{"compound": "Ca2CoWO6", "space_group": "C2/m", "method": "DFT-HSE06", "calculated energy gap [eV]": 3.17}
{"compound": "AgBi4F13", "space_group": "I-4", "method": "DFT-r2SCAN", "principal EFG component Vzz at the Ag site [×10²¹ V/m²]": -7.23, "ηQ(Ag)": 0.00, "principal EFG component Vzz at the Bi site [×10²¹ V/m²]": -17.4, "ηQ(Bi)": 0.38, "absolute value of the nuclear quadrupole coupling constant of bismuth [MHz]": 177, "highest nuclear quadrupole resonance frequency of bismuth [MHz]": 29.2}
{"compound": "Li8CrS6", "space_group": "P63cm", "method": "DFT-r2SCAN", "ΔHf [eV per atom]": -1.33}
{"compound": "NpSiH", "space_group": "Cmcm", "method": "DFT-r2SCAN", "neptunium 6d density of states at the Fermi energy per eV per neptunium atom": 0.18, "neptunium 5f density of states at the Fermi energy per eV per neptunium atom": 0.34, "silicon 3p density of states at the Fermi energy per eV per silicon atom": 0.095, "hydrogen 1s density of states at the Fermi energy per eV per hydrogen atom": 0.009}
{"compound": "low-pressure Mg3BN3", "system": "(10-10) in-plane biaxial strain of -0.8%", "observed": "Mg3BN3 (hexagonal, Mg3BN3(I), low-pressure phase, P63/mmc): density 2.4 g/cm³ (calculated from lattice parameters); unstrained Mg3BN3 (P63/mmc): a = 3.545, c = 16.035 Å (diffraction)", "method": "DFT-HSE06", "unit-cell edge length c [angstrom]": 15.89, "density ρ [g/cm³]": 2.433, "average nearest-neighbor distance ⟨dNN⟩ [angstrom]": 1.729, "shortest N nearest-neighbour distance [angstrom]": 1.334, "maximum distance from N to its first-shell neighbors [angstrom]": 2.040, "out-of-plane strain normal to (10-10) [%]": 0.704}
{"compound": "AuVO4", "space_group": "Cc", "method": "DFT-HSE06", "calculated Eg (direct) [eV]": 3.24, "calculated energy gap including spin-orbit interaction [eV]": 2.89, "calculated smallest direct gap including spin–orbit coupling (SOC) [eV]": 3.14}
{"compound": "Hf2RhSi2", "space_group": "P4/mbm", "method": "DFT-r2SCAN", "principal EFG component Vzz at the Si site [×10²¹ V/m²]": 1.99, "ηQ(Si)": 0.39}
{"compound": "Ag2CdSiTe4", "space_group": "I-42m", "method": "PET-MAD-S 1.6+D3(BJ) (machine-learned potential)", "remark": "without LO-TO splitting", "top zone-centre optical mode [cm^-1]": 345}
{"compound": "PdPtAgGa", "space_group": "I4/mmm", "method": "SevenNet-0 (machine-learned potential)", "ΔHf [eV per atom]": -0.45}
{"compound": "Zn3In2S6", "space_group": "P3m1", "observed": "volume 22.29 Å³/atom (diffraction)", "method": "DFT-PBE", "volume [Å³/atom]": 22.3}
{"compound": "La4Ir2Ag", "space_group": "R-3m", "method": "r²SCAN+rVV10", "energy per unit area required to peel a layer from the bulk [meV/Å^2]": 49.3, "E_exfoliation [meV per atom]": 109, "interlayer binding energy for an energetically more favourable stacking [meV/Å^2]": 53.9, "monolayer DOS at EF [per eV per atom]": 0.77, "work function of the layer [eV]": 2.76}
{"compound": "Ta2OTe4Br10", "space_group": "P-1", "method": "r²SCAN+rVV10", "average Ta Bader charge [e]": 2.47, "average O Bader charge [e]": -1.11, "average Te Bader charge [e]": 0.35, "average Br Bader charge [e]": -0.52}
{"compound": "SrCa2PN", "space_group": "P4/mmm", "system": "electrons", "method": "HSE06 + spin-orbit coupling", "Seebeck coefficient S at T = 900 K and doping concentration 1e+18 cm⁻³ [μV/K]": -518, "Seebeck coefficient S at T = 900 K and doping concentration 1e+19 cm⁻³ [μV/K]": -323, "Seebeck coefficient S at T = 900 K and doping concentration 1e+20 cm⁻³ [μV/K]": -155}
{"compound": "Pd2PtGa", "space_group": "Fmmm", "method": "DFT-r2SCAN", "stiffness matrix element C44 [GPa]": 46.6, "stiffness matrix element C55 [GPa]": 52.5, "stiffness matrix element C66 [GPa]": 80.7}
{"compound": "ZrCo2Zn", "space_group": "Fm-3m", "method": "DFT-r2SCAN", "DOS near EF (about ±0.2 eV) [states/eV per atom]": 0.242, "average electron speed at the Fermi level [10⁵ m/s]": 3.344}
{"compound": "Ta2Al5Ge5", "space_group": "Cmcm", "method": "DFT-r2SCAN", "ħω_p [eV]": 2.55, "root-mean-square Fermi velocity [×10⁵ m/s]": 4.89, "bulk resistivity × electron mean free path [×10⁻¹⁶ Ω m²]": 41.2, "ωp,min [eV]": 1.48, "largest principal value of ωp [eV]": 3.59, "product of bulk resistivity and mean free path (ρ0λ) along the optimal axis [×10⁻¹⁶ Ω m²]": 23.8}
{"compound": "rocksalt SrSe", "observed": "zone-centre TO phonon 141 cm⁻¹", "method": "vdW-DF2", "zone-centre transverse optical phonon frequency [cm^-1]": 124}
{"compound": "Sr3AlSb3", "space_group": "Cmce", "system": "cobalt atom occupying an aluminum lattice site", "method": "r²SCAN+rVV10 with HSE06 band edges", "zero-phonon line (ZPL) for electron capture at q = 0 [eV]": 0.64, "reorganization energy for electron capture by the q = 0 defect [eV]": 0.18, "mean energy of the phonons coupled to electron capture by a center of charge 0 [meV]": 18, "lower limit of the Huang-Rhys parameter for electron capture at q = 0": 10.1, "classical barrier for nonradiative electron capture in the 0 charge state [eV]": 0.30, "PL peak position for radiative electron capture by the 0 charge state [eV]": 0.46}
{"compound": "Zr2Ir2In", "space_group": "P4/mbm", "method": "DFT-r2SCAN", "bulk modulus B [GPa]": 168}
{"compound": "CuAu-ordered Ga0.5Al0.5N", "system": "6 GPa", "method": "DFT-r2SCAN", "softest optical mode frequency at q = 0 (negative if unstable) [cm^-1]": 272.7, "directionally averaged lattice thermal conductivity κL at room temperature [W/m-K]": 173.1, "κL (⊥ c, 300 K) [W/m-K]": 189.5, "lattice contribution to the c-axis thermal conductivity at room temperature [W/m-K]": 140.4, "direction-averaged lattice contribution to the thermal conductivity at room temperature with every element isotopically pure [W/m-K]": 188.5}
{"compound": "BaCo2(PO4)2", "space_group": "P-3", "method": "r²SCAN+U", "ΔHf [eV per atom]": -2.44}
{"compound": "Nb2Co2In", "space_group": "P4/mbm", "method": "SevenNet-0 (machine-learned potential)", "softest optical mode frequency at q = 0 (negative if unstable) [cm^-1]": 46.35}
{"compound": "HgAl2Cl8", "space_group": "C2/c", "method": "r²SCAN+rVV10", "Hg 5d orbital occupancy per atom": 10, "Hg 5d-band center vs. VBM (occupied states) [eV]": -5.23, "Al 3p orbital occupancy per atom": 1.5, "Cl 3p orbital occupancy per atom": 5.5, "Cl 3p-band center vs. VBM (occupied states) [eV]": -1.64}
{"compound": "LaYCu2O4", "space_group": "P-3m1", "system": "holes", "method": "r²SCAN + spin-orbit coupling", "Seebeck coefficient S at room temperature and doping concentration 1e+18 cm⁻³ [μV/K]": 800, "Seebeck coefficient S at room temperature and doping concentration 1e+19 cm⁻³ [μV/K]": 602, "Seebeck coefficient S at room temperature and doping concentration 1e+20 cm⁻³ [μV/K]": 404, "Seebeck coefficient S at room temperature and doping concentration 1e+21 cm⁻³ [μV/K]": 210}
{"compound": "Cu3PtO6", "space_group": "R3", "system": "at 600 K", "method": "DFT-r2SCAN", "50% thermal conductivity accumulation frequency [cm^-1]": 71, "90% thermal conductivity accumulation frequency [cm^-1]": 186}
{"compound": "ZnSi0.125Ge0.875N2", "space_group": "Pna21", "system": "random alloy", "method": "DFT-r2SCAN", "ΔHf [eV per atom]": -0.41}
{"compound": "ulexite (NaCaB5O6(OH)6·5H2O)", "method": "DFT-r2SCAN", "bulk modulus B [GPa]": 39}
{"compound": "VFe2Pd8", "space_group": "C2/m", "method": "DFT-r2SCAN", "vanadium 3d density of states at the Fermi energy per eV per vanadium atom": 1.56, "iron 3d density of states at the Fermi energy per eV per iron atom": 0.70, "palladium 4d density of states at the Fermi energy per eV per palladium atom": 0.32}
{"compound": "Hf3Si2(101) slab", "space_group": "P4/mbm", "system": "9.6 Å thin film", "method": "DFT-r2SCAN", "average nearest-neighbor distance ⟨dNN⟩ [angstrom]": 2.602, "distance between the top and bottom atomic planes of the slab [angstrom]": 8.799, "separation of the closest pair of atoms [angstrom]": 2.415}
{"compound": "SrCaAgTe3", "space_group": "Cmcm", "method": "r²SCAN+rVV10", "real part of the relative permittivity at 633 nm": 3.1, "imaginary dielectric function ε2(633 nm)": 0.81}
{"compound": "CsNdO2", "space_group": "R-3m", "method": "DFT-HSE06", "magnetic moment [μB/atom]": 0.75}
{"compound": "stillwellite-type BaBPO5", "system": "potassium atom occupying a barium lattice site, under the most favorable growth conditions for the defect", "method": "r²SCAN with HSE06 band edges", "remark": "further charges may be stable", "formation energy (EF = Eg/2) [eV]": -1.15}